Formula  Space group  System  Method  Volume per atom [Å³/atom]  experiment
indium phosphide (InP)  -  under uniaxial strain of -0.5% in the [111] direction  PBEsol  25.3  unstrained InP (F-43m): volume = 25.41 Å³/atom (diffraction)
TlAuF4  I4/mcm  -  r2SCAN+rVV10  17.6  -
monoclinic Hg2SrBaO4  P2/m  -  HSEsol  21.3  -
rhombohedral HfMnO3  R3c  -  r²SCAN  12.0  -
rhombohedral Sn2SSe  R-3m  -3% (10-10) biaxial strain  LDA  23.6  -
tetragonal MoTaRbO6  P41  -  r²SCAN  15.7  -
trigonal Zn2BeS3  P3m1  +3% (10-10) biaxial strain  LDA  17.6  -
hexagonal BeIrNb  P-62m  -  r²SCAN  13.3  -
monoclinic Nb4TaHf  P2/m  -  r²SCAN  18.7  -
tetragonal AlPSe4  I-4  -  SCAN  26.5  -
hexagonal Be3W2Si  P63/mmc  -  r²SCAN  10.9  -
monoclinic InSc7N8  P2/m  -  PET-OMat-S+D3(BJ) (machine-learned potential)  11.4  -
chalcopyrite lithium aluminum telluride  -  -  PET-OMAD-S (machine-learned potential)  29.4  -
hexagonal WTi2B2C2  P-6m2  -  r2SCAN+rVV10  9.7  -
hexagonal SnTi3B4  P-6m2  -  r²SCAN  11.2  -
Li4Rh7As6  Im-3m  -  PBE  15.2  -
SnGe  F-43m  -0.8% biaxial strain in the (001) plane  PBE  29.6  -
hexagonal SnZn4KAs2  P-6m2  -  r²SCAN  22.8  -
rhombohedral Pb2ScLu3Te2  R3m  -  r²SCAN  28.3  -
trigonal ThYLa6  P3m1  -  r²SCAN  36.0  -
trigonal HgCdSeTe  P3m1  -  PET-OMAD-S (machine-learned potential)  31.5  -
Cr6GaGe  Pm-3  -  r²SCAN  13.1  -
θ-TaN  P-6m2  -  PBEsol  10.6  volume = 10.78 Å³/atom (diffraction)
tetragonal GaBAs2  P-4m2  +1.2% (001) biaxial strain  LDA  17.8  -
orthorhombic PbAg2Ba2  Immm  -  r²SCAN  32.0  -
rhombohedral magnesium cyanamide (MgCN2)  R-3m  +1.2% (0001) biaxial strain  BLYP  11.6  -
orthorhombic Ta2LuB4  Immm  -  PBE  11.1  -
cubic CoCs3F6  Fm-3m  -  r²SCAN  19.9  -
tetragonal Ir2YSi2  I4/mmm  -  r²SCAN  16.4  Ir2YSi2 (P4/nmm): volume = 16.12 Å³/atom (293 K, diffraction)
Fe3Cr3O8  R-3m  -  r²SCAN  10.4  -
hexagonal Ni12Zr2P7  P-6  -  r²SCAN  11.8  volume = 11.93 Å³/atom (diffraction)
monoclinic Fe4Ba4O9F2  C2  -  r²SCAN  14.0  -